First-principles data

Compound; Space group; Case; Theory; Remark; Result; experiment
tetragonal Ti2Ag5; I4/mmm; -; BEEF-vdW; doubtful: it includes the strain energy of another functional's geometry; E_f 0.0 eV atom⁻¹; -
orthorhombic Ba4(CN2)N2; Pnma; -; r²SCAN shifted to the HSE06 gap; -; "static refractive index n(0) 2.37; high-frequency dielectric constant 5.64; n at 589 nm 2.67; long-wavelength refractive-index anisotropy 0.185; birefringence value (Δn) at λ = 589 nm 0.192; photon energy at which the direct absorption coefficient reaches 1 μm⁻¹ 2.36 eV"; -
Mn3Sn; Fm-3m; -; r²SCAN; not the ground state; "density of states N(E) averaged over approximately E_F ± 0.2 eV 0.794 states/eV per atom; Fermi-surface average of v_F 3.790 10⁵ m/s; spin polarisation near the Fermi level -56.12 %; maximum site-projected spin moment 3.975 μ_B"; Mn3Sn (P63/mmc): ordered moment 2.54 μB (single crystal, for Mn, single-crystal neutron diffraction at 300 K)
rhombohedral As2Te2Se; R-3m; -; r²SCAN+rVV10; -; "dω_max/dP 2.1 cm-1/GPa; −d ln ω_max/d ln V 0.30; minimum Grüneisen coefficient of vibrational modes with wavenumbers of at least 50 cm-1 0.01; B_0 31 GPa"; -
monoclinic Rb2Mg2SeS2; C2/m; -; r²SCAN+rVV10; -; "electric field gradient (EFG) V_zz at rubidium nuclei 6.10 ×10²¹ V/m²; Rb quadrupolar asymmetry parameter η_Q 0.56; magnitude of e²qQ/h at the Rb site 19.7 MHz; highest pure quadrupole resonance frequency of rubidium 10.3 MHz; electric field gradient (EFG) V_zz at magnesium nuclei 0.72 ×10²¹ V/m²; Mg quadrupolar asymmetry parameter η_Q 0.62"; -
BaS3; P-421m; P on S's site, site 2c at 0 0.5 0.21; r²SCAN+rVV10 with HSE06 band edges; -; "ε(0/+) − E_v 0.62 eV; E_c − ε(0/+) 1.85 eV; ε(−/0) − E_v 1.05 eV; E_c − ε(−/0) 1.42 eV"; -
ZnSnBi2; I-42d; +1.5% uniaxial strain along [001], other dimensions held; r²SCAN; -; min. optical phonon freq. at Γ (imag. as negative) 32.34 cm⁻¹; -
tetragonal Be3ZnO4; I-42m; -; r²SCAN; -; mean atomic volume 8 Å^3/atom; -
Fe4Ru8GaSi3; R-3m; -; r²SCAN; metallic, and in good metals electrons carry most of the heat; "B/G ratio 1.96; longitudinal speed of sound 6.74 km/s; transverse speed of sound 3.72 km/s; mean sound speed 4.14 km/s; Debye temp. 527 K; glass limit of κ_lat 1.4 W m⁻¹ K⁻¹"; -
ScHf4N4; I4/m; (100) surface; r²SCAN; -; workfunction 2.9 eV; -
rhombohedral ZnPdF6; R-3; electrons as charge carriers; HSE06 with spin–orbit coupling; -; "Seebeck coefficient α for a doping density of 1e+18/cm³ at 600 K -806 uV/K; Seebeck coefficient α for a doping density of 1e+19/cm³ at 600 K -607 uV/K; Seebeck coefficient α for a doping density of 1e+20/cm³ at 600 K -409 uV/K; Seebeck coefficient α for a doping density of 1e+21/cm³ at 600 K -214 uV/K"; -
ZrTaC2; R-3m; -; Eliashberg theory (on r²SCAN's linear response, with PBEsol's spin-orbit correction); -; "Sommerfeld coefficient γ (r2SCAN, SOC-corrected where applicable) 4.09 mJ/(mol K²); anisotropic Eliashberg T_c (r2SCAN, with any spin-orbit correction) 4.6 K; electron-phonon mass enhancement parameter λ 0.592; T_c from the isotropic Eliashberg equations using r2SCAN with any SOC correction applied 4.4 K; spread of the SC gap Δ(k) over the FS (r2SCAN, incl. any SOC correction) 30 %; defect-free London length λ_L calculated with r2SCAN, including the spin-orbit correction if any 40 nm"; -